Calculated properties

DFT (r2SCAN) gives a neutral vacant Ag site in Y6Pd2Ag [Immm] (site 2d at 0.5 0 0.5, Ag-rich) an E_f (unrelaxed) of 1.39 eV and a change in net magnetic moment of 0.0 μ_B. DFT (PBEsol) predicts that Ti2InSi [P4/mmm] has a formation energy of -0.43 eV atom⁻¹. r²SCAN+rVV10 gives BiPdCl6 [C2/m] an energy separation to the next valence band of the same spin of 0.78 eV. DFT (r2SCAN) predicts that scheelite-type barium molybdate has a lattice thermal conductivity along the a axis at 300 K from the Boltzmann transport equation with r2SCAN of 2.75 W/(m·K), a phonon thermal conductivity along b at 300 K from r²SCAN Boltzmann transport calculations of 2.75 W/(m·K), a phonon thermal conductivity along the c axis at 300 K from r2SCAN Boltzmann transport calculations of 2.23 W/(m·K), a phonon mean-free-path at a normalised accumulated thermal conductivity of 0.5 at 300 K (Peierls–Boltzmann equation, r²SCAN) of 15.9 nm, an isotopically pure average lattice thermal conductivity at 300 K (r2SCAN, BTE) of 2.60 W/(m·K) and a four-phonon scattering rate of heat-carrying phonons normalized to their total rate at 300 K (Boltzmann equation, r2SCAN functional) of 12.3 %. DFT (r2SCAN) gives Mo6IrAl [Pm-3] an e-ph coupling constant of 1.025 and a 300 K electron mean free path of 1.916 nm. DFT (r2SCAN) predicts that Ca2MgMnSe4 [P2/m] has an rms atomic displacement of calcium per Cartesian direction at 0 K of 0.052 Å, an rms atomic displacement of magnesium per Cartesian direction at 0 K of 0.064 Å, an rms atomic displacement of manganese per Cartesian direction at 0 K of 0.054 Å and an rms atomic displacement of selenium per Cartesian direction at 0 K of 0.043 Å. DFT (PBEsol) gives TaRuP [F-43m] a directionally averaged hole effective mass (harmonic mean) of 0.626 m_0, a G_Hill of 71.37 GPa, a Young's modulus (Voigt–Reuss–Hill average) of 193.6 GPa, a second-order elastic constant C11 of 291.8 GPa and a second-order elastic constant C12 of 191.6 GPa. DFT (r2SCAN) gives discandium carbide (Sc2C) [P-31m] a mean imaginary dielectric constant ε₂ due to interband transitions at wavelengths of 800 to 2500 nm of 18. r²SCAN+rVV10 predicts that amorphous As17Te64Se19 (remark: a learned potential made the glass; this method failed its lab check; its conductivities tend to be low) has a κ_AF at 100 K of 0.127 W/(m·K), a κ_AF at 150 K of 0.131 W/(m·K), a κ_AF at 200 K of 0.132 W/(m·K), a κ_AF at 250 K of 0.133 W/(m·K), a κ_AF at 400 K of 0.134 W/(m·K) and a κ_AF at 500 K of 0.134 W/(m·K). DFT (r2SCAN) gives Ba2PdSi3 [Fmmm] a real permittivity ε′ at 633 nm of 2.2 and an imaginary part of the dielectric constant at a wavelength of 633 nm of 6.6. r²SCAN+SOC gives a (110) slab of CaZr4Zn5 [P4/mmm] (4.7 Å film) (remark: doubtful: it includes the strain energy of another functional's geometry) a surface energy σ of 1.51 J/m2. r²SCAN with HSE06 band edges predicts that Ti vacancy in Cs3LiTi7O16 [P1] (site 1a at 0.2 0.1 0.62, in the growth that favours it most) has an E_f(q = +4, E_F = E_VBM) of 2.21 eV, an E_f(q = +3, E_F = E_VBM) of 2.25 eV, an E_f(q = +1, E_F = E_VBM) of 4.10 eV, an E_f(q = 0, E_F = E_VBM) of 5.45 eV, an E_f(q = -1, E_F = E_VBM) of 6.86 eV and an E_f(q = -4, E_F = E_VBM) of 12.28 eV. DFT (r2SCAN) gives Pd2Pt5Zn2 [C2/m] an imaginary dielectric function ε_2 (interband only) at 0.5 eV of 131, an imaginary dielectric function ε_2 (interband only) at 0.75 eV of 79, an imaginary dielectric function ε_2 (interband only) at 1 eV of 54, an imaginary dielectric function ε_2 (interband only) at 1.25 eV of 43, an imaginary dielectric function ε_2 (interband only) at 1.5 eV of 39 and an imaginary dielectric function ε_2 (interband only) at 2 eV of 24. DFT (r2SCAN) predicts that Rh3Bi2 [R-3m] has a magnetization M of 0.00 μ_B/atom. DFT (PBEsol) gives Ga2AlPS3 [Cm] (remark: doubtful) an electron band mass of 0.30 m_0. hybrid DFT (HSE06) predicts that a neutral Au-on-Sn antisite in Sr3Au2Sn2 [C2/m] (28-atom cell) has a near-Fermi-level density of states (DOS, window half-width ≈ 0.4 eV) of 0.383 states/eV per atom. DFT (r2SCAN) gives Ag5In [P-6m2] a cell parameter a of 2.984 Å, a length of lattice vector c of 14.27 Å, a density ρ of 9.870 g/cm^3 and a mean distance to the closest neighbouring atom of 2.907 Å. DFT (r2SCAN) gives lead(IV) sulfide (PbS2) [I4/mcm] a magnetization M of 0.00 μ_B/atom. hybrid DFT (HSE06) gives Rb2NaLaBr6 [P21/c] a theoretical E_g (direct) of 5.84 eV, a theoretical SOC-corrected band gap of 5.66 eV and a theoretical E_g^dir (with SOC) of 5.66 eV. r²SCAN + SOC gives Mn5Ga [Cmmm] an anisotropy constant K of 0.075 MJ/m³ and a magneto-crystalline anisotropy energy E_MCA of 0.0082 meV per magnetic atom. DFT (r2SCAN) gives Hf3Fe5P4 [Pm] a Fe–P nearest-neighbor distance of 2.20 Å and a Hf–P nearest-neighbor distance of 2.60 Å. hybrid DFT (HSE06) predicts that tetragonal yttrium dicarbide [I4/mmm] has a near-Fermi-level density of states (DOS, window half-width ≈ 0.4 eV) of 0.213 states/eV per atom. r²SCAN + SOC predicts that AgAlSnS4 [Imma] (remark: The undoped crystal's own electrons and holes change the coefficient by 10 μV/K or more up to 10¹⁹ per cm³ at 900 K, and the second set's often at heavier doping and lower temperature too. Those values hang on the gap, and on giving electrons and holes the same relaxation time. r2SCAN usually makes a gap too narrow. HSE06 gives these bands a gap of 1.41 eV) has an intrinsic carrier density at 600 K of 1.8e+16 per cm³ and an intrinsic carrier density at 900 K of 6.2e+17 per cm³. PET-OMAD-S (machine-learned potential) gives CaRhSn3 [I4mm] (remark: without LO-TO splitting) a highest Γ-point phonon frequency of 231 1/cm. DFT (r2SCAN) gives a (101) slab of Rb2OsCl4Br2 [I4/mmm] (11.6 Å film) a conduction band minimum below the vacuum level of 4.97 eV. DFT (r2SCAN) gives Sc4RhZn2Al [R-3m] a ρλ along the worst axis of 20.2 ×10⁻¹⁶ Ω m². DFT (r2SCAN) predicts that Ca2LaPt9 [R-3m] has a colour parameter L* of 83, an a* (CIELAB colour) of -1, a yellowness (b*) of 5 and a chroma in the CIE L*a*b* colour space of 5. PBE0 predicts that α-tin monosulfide [Pnma] has a static ε_r of 24.0. Measurements on SnS (Pnma) find a static permittivity of 32 (orthorhombic, distorted NaCl). DFT (r2SCAN) gives La2Ag4ZnAl3 [P-4m2] a mean La Bader volume of 23.6 Å3, a mean Ag Bader volume of 26.9 Å3, a mean Zn Bader volume of 17.2 Å3 and a mean Al Bader volume of 13.7 Å3. HSE06 + SOC gives electrons in CsMnO4 [Pnma] (remark: The electrons are so heavy that they may hop rather than move in bands, which the calculation assumes) a S (900 K, doping 1e+18 cm⁻³) of -853 uV/K, a S (900 K, doping 1e+19 cm⁻³) of -655 uV/K, a S (900 K, doping 1e+20 cm⁻³) of -456 uV/K and a S (900 K, doping 1e+21 cm⁻³) of -257 uV/K. HSE06 + SOC gives CB electrons in Mg3CdSe4 [P-43m] a S (300 K, doping 1e+18 cm⁻³) of -283 uV/K, a S (300 K, doping 1e+19 cm⁻³) of -113 uV/K and a S (300 K, doping 1e+20 cm⁻³) of -29 uV/K. r²SCAN+rVV10 predicts that LiNO2·H2O [P21/c] has a volume of 9.8 A^3/atom. Experimentally, it has a volume of 10.53 Å³/atom (diffraction).